Calculated properties

La2 N6 Th1 Ti2 [I4/mmm], treated as non-magnetic; DFT-r2SCAN; K<sub>0</sub>: 182 GPa
hexagonal niobium diboride; PET-OMAD-S (machine-learned potential) (remark: without LO-TO splitting); top zone-centre optical mode: 764 cm⁻¹
anti-NiAs-type niobium nitride; SCAN; average volume per atom: 10.9 Å³ per atom [observed: volume 10.55 Å³/atom (diffraction)]
Na3SbS4 [I-43m], element: Na; PBEsol, harmonic; lowest Γ-point optical phonon frequency (PBEsol, negative if imaginary): 61 cm⁻¹; highest zone-centre vibrational frequency in PBEsol neglecting LO–TO splitting: 366 cm⁻¹; min ω<sub>ph</sub>(q) over cell-doubling q (PBEsol, < 0 if imaginary): -39 cm⁻¹; largest imaginary phonon frequency from PBEsol (shown as negative, 0 if none): -39 cm⁻¹; ω<sub>max</sub> (PBEsol phonons): 384 cm⁻¹
B1 Co1 W1 [Pnma]; DFT-r2SCAN; net spin moment: 0.00 μB/atom
B4 Mg1 Mn1 [Cmmm]; DFT (LDA); inverse absorption coefficient α⁻¹ at 30.4 nm from time-dependent density functional theory: 46.2 nm; inverse absorption coefficient α⁻¹ at 58.4 nm from time-dependent density functional theory: 10.1 nm; R(30.4 nm) from TDDFT: 0.61 %; R(58.4 nm) from TDDFT: 26.4 %
Ta5 V16 Zr3 [P-43m], treated as non-magnetic; DFT-r2SCAN; theoretical density: 8.92 g/cm^3; E<sub>coh</sub>: 5.51 eV atom⁻¹; D(E<sub>F</sub>): 1.781 per eV per atom
La1 Ru2 [P6/mmm]; LDA (VWN); electronic DOS in a window of about ±0.2 eV centered on the Fermi energy: 1.153 states/eV per atom; avg. Fermi velocity v<sub>F</sub>: 3.154 10⁵ m/s
As1 Ir1 Se1 [P2<sub>1</sub>3]; DFT-PBEsol; theoretical density: 10.95 g/cm^3; mean nearest-neighbor separation: 2.453 angstrom; a: 5.944 angstrom; mean distance between the iridium site and the 6 closest atoms: 2.476 angstrom [observed: As1 Ir1 Se1 (pyrite type, Pa-3): density 10.97 g/cm³ (298 K, X-ray density)]
palladium; DFT-PBEsol; C<sub>44</sub>: 75.96 GPa; Poisson's ratio (Hill): 0.380; polycrystalline P-wave velocity: 4.751 km s⁻¹; v<sub>t</sub> (polycrystal): 2.090 km s⁻¹; elastic Debye temperature θ<sub>D</sub>: 287.7 K [observed: C44 71.6 GPa (single crystal, 298 K), Poisson's ratio 0.393 (polycrystal, static optical interferometry), longitudinal speed of sound 4.68 km/s (polycrystal), transverse speed of sound 1900 m/s (fcc), Debye temperature 275 K (fcc, calorimetric, approximate)]
ordered Hf<sub>0.25</sub>Zr<sub>0.75</sub>C [P4/mmm]; BLYP; theoretical energy gap: 0.00 eV
Se3 Si1 Ti1 [R-3], double counting: following, kelvin: 600; PBEsol+DMFT at 600 K, paramagnetic; E<sub>g</sub> (DMFT, paramagnetic): 0.0 eV; mass enhancement m*/m from DFT+DMFT: 1.6; DMFT electronic specific heat coefficient per formula unit: 13.4 mJ/(mol K²); largest persistent on-site moment along one axis in the paramagnetic DMFT solution: 0.5 μ_B; highest DMFT-calculated instantaneous local moment along the quantization axis: 1.54 μ_B
N4 Ra1 Ta2 [Amm2]; DFT-r2SCAN; average volume per atom: 18.2 Å³ per atom
fct CoPt; phonons alone in PBEsol, with the spins held in order, at 300 K; phonon-limited electrical resistivity at room temperature: 3.86 uOhm cm; phonon-limited electron mean free path at room temperature: 31.8 nm [observed: CoPt (ordered face-centred tetragonal, P4/mmm): resistivity 27 μΩ cm (slowly cooled, 23 wt% Co, approximate value)]
Y2FeC4 [Ibam]; DFT-PBE; theoretical density: 5.16 g/cm^3; energy above the lowest-energy combination of other phases: -34 meV atom⁻¹; E<sub>coh</sub>: 6.70 eV atom⁻¹; D(E<sub>F</sub>): 0.11 per eV per atom
Ba1 Hf2 O6 Sn1 [R3m]; r2SCAN+rVV10, averaged at 300 K; mean hole effective mass m<sub>h</sub>*: 1.23 m_e
GaSe doped to 10^18.3 atoms/cm³ with cadmium and to 10^20.3 atoms/cm³ with oxygen (grown at 900 °C, anion share 1); HSE06 with PBEsol spin-orbit shift; acceptor ionization energy: 0.256 eV
Cd5(BO3)3Cl [Cm]; DFT-r2SCAN; average volume per atom: 12.6 Å³ per atom [observed: volume 12.50 Å³/atom (296 K, diffraction)]
rock-salt calcium telluride [Fm-3m]; DFT-PBEsol (remark: without LO-TO splitting); top zone-centre optical mode: 162 cm⁻¹
fluorite-type PtGa2 [Fm-3m]; DFT-PBE; E<sub>f</sub>: -0.57 eV atom⁻¹
Al3 C3 Ho1 [P6<sub>3</sub>/mmc]; DFT-r2SCAN; theoretical density: 5.40 g/cm^3; energy above the lowest-energy combination of other phases: -107 meV atom⁻¹
Bi2 K3 Sc1 [Ibam]; DFT-HSE06; theoretical energy gap: 1.15 eV
Co1 Mn1 Ru1 Si1 [F-43m]; DFT-r2SCAN; average volume per atom: 11.9 Å³ per atom
Fe1 O4 Ru1 [P2<sub>1</sub>/c]; r2SCAN+U; theoretical minimum direct band gap: 0.47 eV